{"formula": "Ba3RuO7 (barium ruthenium oxide)", "sg": "P4/mbm", "case": "(101) facet, BaO-terminated, with O beneath", "xc": "r2SCAN", "E_vac − EF [eV]": 4.67}
{"formula": "WSnS2Te2", "sg": "Cm", "case": "sheet, 3 layers", "xc": "rVV10", "remark": "doubtful", "cleavage energy [J/m2]": 0.49}
{"formula": "Ca5ZnO6 (calcium zinc oxide)", "sg": "C2/m", "xc": "r2SCAN", "rigidity modulus [GPa]": 69.8, "modulus of elasticity [GPa]": 176, "ν": 0.26, "crystal density [g/cm^3]": 3.83, "bulk modulus under hydrostatic loading [GPa]": 124, "AU": 0.11}
{"formula": "BaCaCd2F8 (barium calcium cadmium fluoride)", "sg": "Pmmm", "xc": "r2SCAN", "n(Ba 5p) per atom summed over filled states": 5.9, "VBM-referenced center of mass of the occupied Ba 5p partial DOS [eV]": -8.18, "n(Cd 4d) per atom summed over filled states": 10, "VBM-referenced center of mass of the occupied Cd 4d partial DOS [eV]": -4.79, "n(F 2p) per atom summed over filled states": 5.8, "VBM-referenced center of mass of the occupied F 2p partial DOS [eV]": -1.31}
{"formula": "TiTa3W2N6", "sg": "P3m1", "case": "neutral N vacancy (site 1 of 6), 48-atom cell", "xc": "r2SCAN+rVV10", "DOS within ~0.4 eV of EF [states/eV per atom]": 0.332, "spin polarization near the Fermi level [%]": -11.27, "total magnetization of the cell [Bohr magnetons]": 1.357, "max. atomic spin moment ms [Bohr magnetons]": 0.216}
{"formula": "PbO", "sg": "P63mc", "xc": "LDA", "mean atomic volume [Å3/atom]": 20.2, "experimental value": "PbO (P4/nmm): volume = 19.68 Å³/atom (77 K, diffraction)"}
{"formula": "zinc-blende BP", "sg": "F-43m", "xc": "G0W0 from r2SCAN", "calculated G0W0+SOC direct band gap [eV]": 4.52, "calculated G0W0+SOC direct–fundamental gap difference [eV]": 2.38}
{"formula": "ordered W0.2Mo0.8", "sg": "R-3m", "xc": "r2SCAN", "mean atomic volume [Å3/atom]": 15.7}
{"formula": "TbErSe2Br2", "sg": "Pmm2", "xc": "r2SCAN+rVV10", "remark": "4f levels left out", "E above hull [meV per atom]": 6, "crystal density [g/cm^3]": 5.89}
{"formula": "Be6CdHgSe8 (beryllium cadmium mercury selenide)", "sg": "F-43m", "xc": "r2SCAN-L", "remark": "doubtful: it includes the strain energy of another functional's geometry", "heat of formation [eV/atom]": -0.68}
{"formula": "SbSe2", "sg": "C2/m", "xc": "r2SCAN+rVV10 shifted to the HSE06 gap", "calculated onset energy in excess of the band gap Eg [eV]": 0.14, "direct absorption onset at α = 10 μm⁻¹ [eV]": 2.06, "direct optical absorption coefficient α at λ = 589 nm [per μm]": 11, "theoretical maximum power conversion efficiency of a 0.5 μm thick solar cell from direct absorption [%]": 28.8}
{"formula": "Li3AgI4", "sg": "Amm2", "xc": "MACE-MPA-0 (machine-learned potential)", "mean atomic volume [Å3/atom]": 34.7}